Calculated properties

formula & space group & case & functional & remark & result & observed \\
\hline
Li4SnS4 & Pnma & - & r2SCAN & - & ε_s 10.4 & - \\
K2NpW3O12 & R-3m, no. 166 & - & r2SCAN & - & formation energy relative to the convex hull 75 meV per atom; E_coh 6.08 eV/atom; volumetric mass density 5.96 g/cc; spin-orbit-corrected formation energy per atom -2.519 eV/atom & - \\
ordered Ta0.2Nb0.8 & P-1, no. 2 & - & PBEsol & - & computed E_g 0.00 eV & - \\
SrNiAs2 & Cmcm, no. 63 & - & r2SCAN & - & second-order elastic constant C44 22.9 GPa; second-order elastic constant C55 28.4 GPa; second-order elastic constant C66 50.9 GPa & - \\
In32P31S & P-43m & - & r2SCAN+rVV10 & - & modulus of elasticity in shear 29 GPa; modulus of elasticity in tension 75 GPa & - \\
pyrite-type SiN2 & - & +1.2% uniaxial strain parallel to [001] & mBEEF & - & ΔE vs. the undeformed cell 2.062 meV per atom; longitudinal stress in uniaxial tension (+) or compression (−) 8.268 GPa & - \\
β-Zn2P2O7 & C2/m & - & PET-OMat-S (machine-learned potential) & - & volume per atom 11.2 Å³/atom & Zn2P2O7 (C2/c): volume 11.02 Å³/atom (350 K, diffraction) \\
MoSi2(001)/Si(110) junction with Zr replacing Mo at the interface & - & sheet concentration of 0.8×10¹⁴ atoms/cm² & r2SCAN & an idealized interface; this method failed its lab check & change in the conduction-band Schottky barrier with dopant segregation (doped − undoped) 0.00 eV & - \\